Computed values

CsRb3Au6S5 [P31m]
functional: HSE06
theoretical energy gap: 3.0 eV

CdF2 [Pnma]
functional: r2SCAN
theoretical energy gap: 3.8 eV
experiment: CdF2 (Fm-3m): band gap 8.0 eV (approximate value)

Pb3ZrTi2O9 [P4/mmm]
functional: HSE06
theoretical energy gap: 2.8 eV

BaIn2PbCl6 [R3], with the lattice vectors of SrIn2PbCl6
functional: PBEsol
theoretical energy gap: 2.8 eV

Y3Ni3Ga8 [Cm]
functional: r2SCAN
theoretical energy gap: 0.0 eV

Tl2S [R3], on the r2SCAN+rVV10 structure
functional: mBJ
theoretical energy gap: 1.4 eV
experiment: band gap 1.12 eV (anti-CdI2-type superstructure, optical absorption)

MnZn5Sn5SiSb3As9 [P1]
functional: HSE06
theoretical energy gap: 0.7 eV

MgZnO2 [I41/amd], -2.4% uniaxial strain along [001], other dimensions held
functional: r2SCAN
theoretical energy gap: 2.9 eV
experiment: Mg0.5Zn0.5O (alloy): band gap 4.5 eV (film)

potassium lead chloride [P21/c], geometry optimized at the r²SCAN+rVV10 level
functional: DD-r2SCANH with spin-orbit coupling
remark: it relaxed far from the starting structure
theoretical energy gap: 5.0 eV
experiment: band gap 4.79 eV (monoclinic)

SrPd2Si2 [P4/nmm], +2.25% shear deformation between [001] and [110]
functional: HSE06
theoretical energy gap: 0.0 eV

B2 osmium monosilicide
functional: HSE06
theoretical energy gap: 0.0 eV
experiment: OsSi (cubic, P213): band gap 0.34 eV

Ba3Y3ScTe8 [R-3m]
functional: HSE06
theoretical energy gap: 0.0 eV

GaAl2BP4 [R3m]
functional: M05-2X
theoretical energy gap: 3.9 eV

CsAcTeSe [R3m]
functional: MGGAC
theoretical energy gap: 2.8 eV

GaAlSTe2 [Cc]
functional: r2SCAN
theoretical energy gap: 2.3 eV

CuPt-ordered Ga2PAs [R3m]
functional: LDA
theoretical energy gap: 0.9 eV
experiment: Ga2PAs (alloy, F-43m): band gap 2.0 eV (300 K)

Pt2PoO4 [I41/a]
functional: HSE06
theoretical energy gap: 0.6 eV

Fr2KCeF6 [Fm-3m]
functional: HSE06
theoretical energy gap: 3.4 eV

Li3BiZn2O6 [P3112]
functional: r2SCAN+rVV10
theoretical energy gap: 2.0 eV

Ba3Lu2TcO9 [P-3m1]
functional: HSE06
theoretical energy gap: 1.4 eV

C10H8O6Pb [C2/c]
functional: HSE06
theoretical energy gap: 5.1 eV

β-tungsten diphosphide, (100) slab, 4.7 Å thin film
functional: PBEsol
theoretical energy gap: 0.0 eV
experiment: bulk WP2 (Cmc21): band gap 0 eV (a metal, no gap)

defect chalcopyrite zinc aluminum selenide, start: r²SCAN
functional: GW (G0W0@r2SCAN)
theoretical energy gap: 4.0 eV
experiment: band gap 3.52 eV (13 K, optical energy gap)

K2MgSiO4 [Pca21]
functional: r2SCAN+rVV10
theoretical energy gap: 4.9 eV